First-principles data

At the r2SCAN+rVV10 level, rhombohedral germanium selenide (R-3m) shows a volume of 24 Å³ per atom. Experimentally, GeSe (Pnma) has a volume of 22.91 Å³/atom (diffraction). According to DFT (r2SCAN), trigonal Ta4W5 (P-3m1) has an ε″ (interband, 3 eV) of 18 and an ε″ (interband, 5 eV) of 18. At the r2SCAN+rVV10 with HSE06 band edges level, a gallium vacancy in tetragonal AlBaGaTe4 (P4/nbm) (at the defect's most favorable μ limit) (remark: further charges may be stable) shows a formation energy E_f of the defect with charge +2 for a Fermi level at the top of the valence band of 1.07 eV, a formation energy E_f of the defect with charge +1 for a Fermi level at the top of the valence band of 1.40 eV, a formation energy E_f of the defect with charge -1 for a Fermi level at the top of the valence band of 2.88 eV, a formation energy E_f of the defect with charge -2 for a Fermi level at the top of the valence band of 4.11 eV and a formation energy E_f of the defect with charge -3 for a Fermi level at the top of the valence band of 5.80 eV. According to r2SCAN+rVV10, orthorhombic Ca2Rh3 (Immm) has a volume of 20 Å³ per atom. According to hybrid DFT (HSE06), monoclinic Ag4CdCu (C2/m) has a volume of 17 Å³ per atom. According to r2SCAN+rVV10 with HSE06 band edges, tetragonal Nb3Si(100) on top of orthorhombic AlGaN2(100) [wurtzite (11-20)] (remark: this method failed a lab check: a barrier's change between two metals on one substrate) has a Schottky barrier height for electrons of 2.03 eV and a Schottky barrier height for holes of 2.36 eV. According to DFT (r2SCAN), monoclinic In4Y3Zn2 (C2/m) has a bulk modulus K of 69 GPa. At the DFT (r2SCAN) level, Ni impurity at the Pt site of the PtSi(001)/Si(001) heterointerface (0.84×10¹⁴ atoms/cm²) (remark: another sort of site lies lower; an idealized interface; this method failed its lab check) shows an interstitial site energy in the bulk-like region of Si, referenced to the main interfacial site of 1.66 eV, an E_rel of the interface interstitial vs. the main interface site of -0.16 eV, a relative energy for Pt-site substitution in the fourth PtSi atomic layer (main interface site = 0) of 0.00 eV and an energy at the Pt site in bulk PtSi relative to the main interface site of -0.01 eV. According to DFT-PBEsol, tetragonal Al2CuTa (P4/mmm) has a bulk modulus K of 154 GPa. At the DFT (r2SCAN) level, hexagonal CoPdRe6 (P-6m2) shows a Re 5d orbital occupancy per atom of 5.9, a mean energy of the filled rhenium 5d states measured from the Fermi level of -3.17 eV, a Co 3d orbital occupancy per atom of 7.8, a mean energy of the filled cobalt 3d states measured from the Fermi level of -1.55 eV, a Pd 4d orbital occupancy per atom of 9.0 and a mean energy of the filled palladium 4d states measured from the Fermi level of -4.44 eV. According to TPSSh, trigonal Br4Sb4Se3Te (P3m1) has a computed direct gap E_g,dir of 1.443 eV. At the r2SCAN+rVV10 level, orthorhombic Al2Ba5S8 (Cmce) shows a computed E_g of 3.0 eV. According to DFT (r2SCAN), Sc2RhAl3 (P63/mmc) has a Bader volume averaged over Sc sites of 12.1 Å^3, a Bader volume averaged over Rh sites of 33.1 Å^3 and a Bader volume averaged over Al sites of 15.2 Å^3. At the BLYP level, orthorhombic Fe3Ni (Immm) (at 8 GPa) shows a DOS near E_F (about ±0.2 eV) of 1.057 states/eV per atom, an average electron speed at the Fermi level of 2.674 10⁵ m/s, a DOS spin polarization near E_F of -40.05 % and a largest local magnetic moment (spin contribution) of 2.517 μB. At the hybrid DFT (HSE06) level, the beryllium-vacancy pair (Be_B–V_As) in zinc-blende boron arsenide (remark: Be_B–v_As can rearrange into a lower defect; v_As(+1) can rearrange into a lower defect) shows a pair binding energy (E_F at the VBM, > 0 is attractive) of 1.43 eV. According to rev-vdW-DF2, monoclinic S4Sn3TaTe4 (Pm) has an E_f of -0.3 eV atom⁻¹. According to DFT (r2SCAN), monoclinic Ag2La2Zn3 (C2/m) has a bulk modulus K of 62 GPa. At the r2SCAN+D3(BJ) level, orthorhombic copper germanate (under uniaxial strain of -1.5% in the [010] direction) (remark: not the ground state; doubtful) shows a lowest zone-center optical phonon frequency (negative if imaginary) of 56.50 1/cm. At the DFT (r2SCAN) level, trigonal As2Cs3ErO8 (P-3m1) shows a Bader volume averaged over Cs sites of 33.3 Å^3, a Bader volume averaged over Er sites of 12.8 Å^3, a Bader volume averaged over As sites of 7.4 Å^3 and a Bader volume averaged over O sites of 17.0 Å^3. At the r2SCAN+rVV10 level, monoclinic AgAuIn2Se2Te2 (C2) shows an E_f of -0.3 eV atom⁻¹. According to r2SCAN+rVV10, CsCl-type NdZn(100) on top of tetragonal Zr3GeO8(001) (remark: this method failed a lab check: work of separation) has a work of separation (WoS) of 2.80 J/m2. At the DFT (r2SCAN) level, MnPd2 (Pnma) (at 300 K) shows a median mean free path of heat-carrying phonons of 11 nm, a median phonon group velocity (heat-carrying modes) of 2.2 km/s and a median phonon scattering time for heat-carrying modes of 4.6 ps. At the DFT-PBEsol level, an oxygen substitutional on sulfur in tetragonal Ag2CaGaS4 (I-42m) (sublattice concentration 1/16) shows a ΔE_sub of -1.1 eV. According to hybrid DFT (HSE06), orthorhombic OSiSr3 (Imma) has a longest center-to-vertex distance in the Si coordination polyhedron of 3.982 Å.